DFT results

Calculations on BaAuBi3 (space group Pmn21) with r2SCAN+rVV10 yield an average volume per atom of 32 Å³ per atom. In the lab, MoS2 (P63/mmc) shows a volume of 17.73 Å³/atom (diffraction). With HSE06+D3, we obtain for MoS2 (space group P63/mmc) an average volume per atom of 17 Å³ per atom. With vdW-DF3-opt1, we obtain for Sc2Rh4PbAl (space group P4/mmm) an average volume per atom of 16 Å³ per atom. With HSE06, we obtain for CsRbNaAs (space group P63mc) (under 4 GPa) an average volume per atom of 32 Å³ per atom. Calculations on Na3RbAg2Bi2 (space group Pm) with PBEsol yield an average volume per atom of 30 Å³ per atom. Experimentally, KIO3 (P1) has a volume of 17.76 Å³/atom (diffraction). Calculations on KIO3 (space group R3c) with r2SCAN yield an average volume per atom of 18 Å³ per atom. As measured, IrAs2 (P21/c) has a volume of 17.34 Å³/atom (diffraction). Calculations on iridarsenite (IrAs2) with r2SCAN yield an average volume per atom of 18 Å³ per atom. With r2SCAN, we obtain for TbFe2B2 (space group I4/mmm) (remark: doubtful: it relaxed to a cell whose proportions differ from the given one's by over 8%) an average volume per atom of 12 Å³ per atom. With r2SCAN, we obtain for Ir4Bi4TeS3 (space group R3) an average volume per atom of 21 Å³ per atom. With HSE06, we obtain for AlBN2 (space group I-42d) an average volume per atom of 8 Å³ per atom. With r2SCAN, we obtain for Mg5Ag (space group Cm) an average volume per atom of 21 Å³ per atom. Calculations on Hf2N2Se (space group P63/mmc) with r2SCAN yield an average volume per atom of 15 Å³ per atom. Calculations on HgPu2F7 (space group Cmmm) with r2SCAN yield an average volume per atom of 20 Å³ per atom. Calculations on MgRhCuIn (space group Pmmm) with PBEsol yield an average volume per atom of 15 Å³ per atom. Calculations on AgSnGaF6 (space group P3) ((0001)-plane biaxial strain: -1.5%) with PBEsol yield an average volume per atom of 14 Å³ per atom. With PET-MAD-S 1.6 (machine-learned potential), we obtain for TiWN (space group I41md) an average volume per atom of 12 Å³ per atom.